First-principles data

With r2SCAN, we obtain for tetragonal Cu3Ge in I4/mmm a CIE L* of 84, a CIELAB a* of 9, a CIELAB b* of 6 and a chroma C* of 11.
With HSE06, we obtain for LaAlSi in P-6m2 (remark: without LO-TO splitting) a highest phonon wavenumber at q = 0 (without LO–TO splitting) of 426 cm⁻¹. Measurements on LaAlSi (body-centered tetragonal, LaPtGe-type, I41md) find a highest zone-centre phonon of 422 cm⁻¹ (single crystal, 300 K, polarized Raman spectroscopy).
With r2SCAN+rVV10, we obtain for monoclinic PbNb2O6 in C2/m a cell volume per atom of 15 Å^3/atom. As measured, PbNb2O6 (R3m) has a volume of 13.62 Å³/atom (diffraction).
With r2SCAN, we obtain for alpha-Hf2O(PO4)2 in C2/m a frequency of the most intense IR-active phonon of 1034 cm⁻¹, a maximum IR mode intensity of 2084 km/mol, a total IR intensity of 13643 km/mol and a highest LO frequency of the IR-active modes of 1264 cm⁻¹.
With r2SCAN+rVV10, we obtain for orthorhombic Cs2KGaP2 in Ibam an E_form of -0.6 eV atom⁻¹.
Calculations on C8H16Ba2O14 in P-1 with r2SCAN+rVV10 yield a per-atom electron population of the occupied Ba(5p) states of 6.0, a mean energy of the filled barium 5p states measured from the valence band edge of -10.06 eV, a per-atom electron population of the occupied H(1s) states of 0.4, a mean energy of the filled hydrogen 1s states measured from the valence band edge of -6.14 eV, a per-atom electron population of the occupied C(2p) states of 2.2 and a mean energy of the filled carbon 2p states measured from the valence band edge of -4.75 eV.
With r2SCAN+rVV10, we obtain for monoclinic Cu2HgGeTe2Se2 in C2 a net magnetization of 0.0 μB per atom.
Calculations on La2CoInO6 in P21/c with r2SCAN+U yield an abs(CQ) for Co of 4.26 MHz, a highest-frequency Co NQR line of 0.882 MHz, an In-site Vzz of 1.02 ×10²¹ V/m², an In quadrupolar asymmetry parameter ηQ of 0.43, an abs(CQ) for In of 19.1 MHz and a highest-frequency In NQR line of 3.14 MHz.
With r2SCAN, we obtain for CuPuSnS3 in P21/m an onset of opposite-spin states below the top of the valence band of 0.61 eV and an opposite-spin conduction band edge above the CBM of 0.75 eV.
Calculations on orthorhombic Y5ScPd6 in Immm with r2SCAN yield a resistivity × MFP, worst axis of 11.8 ×10⁻¹⁶ Ω m².
Calculations on triclinic Zn2GaV3O11 in P-1 with r2SCAN yield a m*h (15° off [11−1]) of 5.8 m_e, a m*h (10° off [1−10]) of 12 m_e and a m*h (24° off [111]) of 33 m_e.
With LDA, we obtain for InScAl2N4 in P3m1 a calculated minimum direct band gap of 1.620 eV.
With r2SCAN, we obtain for orthorhombic GaInO3 in Cmcm (remark: doubtful: it includes the strain energy of another functional's geometry) an E_form of -1.8 eV atom⁻¹.
With HSE06, we obtain for monoclinic YPu2F8 in C2/m a calculated energy gap for one spin direction of 8.98 eV.
With r2SCAN, we obtain for monoclinic PmTb3N4 in P2/c an electron effective mass for density of states calculations of 0.42 m_e, an effective density of states in the conduction band at room temperature of 6.7e+18 cm^-3, a ΔE to next CB of 0.00 eV, a mh of 0.48 m_e, a hole density-of-states effective mass of 1.2 m_e and a 300 K effective density of valence-band states NV of 3.1e+19 cm^-3.
Calculations on monoclinic CuMg2WO6 in P2_1/c with r2SCAN yield a Cu spin moment magnitude (with SOC) of 0.63 Bohr magnetons.
Calculations on IrSbAs in P21/c with r2SCAN yield a compression modulus of 151 GPa.
With r2SCAN+rVV10, we obtain for a titanium disilicide (010) [Fddd]/cubic lithium chloride (100) junction a shortest interatomic distance across the interface of 2.67 Å and an interface dipole Δ of 1.20 eV.
Calculations on cubic Ti3Cu3O in Fd-3m with r2SCAN, harmonic yield a r²SCAN maximum phonon frequency ω_max of 509 cm⁻¹, a lowest cell-doubling phonon frequency (r2SCAN, negative if imaginary) of 79 cm⁻¹, an upper edge divided by lower edge of the lowest-frequency gap in the r2SCAN phonon spectrum (set to 1 without a gap) of 1.44 and a CV per unit volume at 298 K (r²SCAN, harmonic) of 2.96 MJ/(m³·K).
With r2SCAN, we obtain for α-LaS2 in P21/c a one-dimensional r.m.s. amplitude of vibration of lanthanum atoms at 298 K of 0.083 Å and a one-dimensional r.m.s. amplitude of vibration of sulfur atoms at 298 K of 0.092 Å.
Calculations on monoclinic K2PdHg2Cl8 in C2/m with PBEsol (remark: doubtful) yield a me* of 1.42 m_e.
With r2SCAN, we obtain for monoclinic Zr2Ni2As3 in C2/m an avg. Bader charge (Zr) of 1.65 e, an avg. Bader charge (Ni) of -0.08 e and an avg. Bader charge (As) of -1.04 e.
Calculations on orthorhombic Ni3Pd5 in Cmmm with r2SCAN yield an average volume of nickel atoms by Bader partitioning of 11.0 Å³ and an average volume of palladium atoms by Bader partitioning of 15.0 Å³.
Calculations on monoclinic CuNbO3 in C2/m with r2SCAN yield an energy spacing of the two uppermost valence bands of 0.00 eV.
With r2SCAN+rVV10, we obtain for monoclinic Ge2SiS4(100) in P2_1/c (Ge-terminated, with S beneath) a displacement of surface germanium atoms away from the middle of the slab of -0.03 Å.
With PBEsol, we obtain for rhombohedral Nb2GaC(11-20) in R-3m (4.7 Å film) a mean density of states in a window of roughly ±0.2 eV centred on EF of 0.730 states/eV per atom.
Calculations on electrons in orthorhombic Ba2Ta2O7 in Imma with HSE06 with spin–orbit coupling yield a Seebeck coefficient at room temperature and a carrier concentration of 1e+18 cm⁻³ of -446 μV K⁻¹, a Seebeck coefficient at room temperature and a carrier concentration of 1e+19 cm⁻³ of -253 μV K⁻¹, a Seebeck coefficient at room temperature and a carrier concentration of 1e+20 cm⁻³ of -98 μV K⁻¹ and a Seebeck coefficient at room temperature and a carrier concentration of 1e+21 cm⁻³ of -45 μV K⁻¹.
Calculations on a (100) film of Rh2AgSn2 (about 11 Å thick (on the ordered crystal's own axes), with Pd for the outermost Rh) with LDA yield a work function Φ of 4.9 eV.
With r2SCAN+rVV10, we obtain for Ibam SiSe2(010) on P3121 Te(10-10) a work of interfacial separation of 0.19 J m-2, a shortest interatomic distance across the interface of 3.48 Å and an interface dipole Δ of -0.12 eV.
Calculations on monoclinic Pt2GeO6 in C2/m (at 300 K) with r2SCAN+rVV10 yield a frequency at 50% cumulative lattice thermal conductivity for 100 nm grains of 112 cm⁻¹ and a frequency at 90% cumulative lattice thermal conductivity for 100 nm grains of 225 cm⁻¹.
Calculations on CsBiCdI6 in P312 with r2SCAN+rVV10 yield a mean energy of the filled cadmium 4d states measured from the valence band edge of -7.47 eV, a per-atom electron population of the occupied I(5p) states of 5.5 and a mean energy of the filled iodine 5p states measured from the valence band edge of -1.01 eV.
Calculations on the (110) face of Ge-fresnoite (Ba2TiGe2O8) in P4bm (GeO-terminated, with 2 O beneath, from the bulk band edges) with HSE06 yield a surface electron affinity (EA) of 2.0 eV.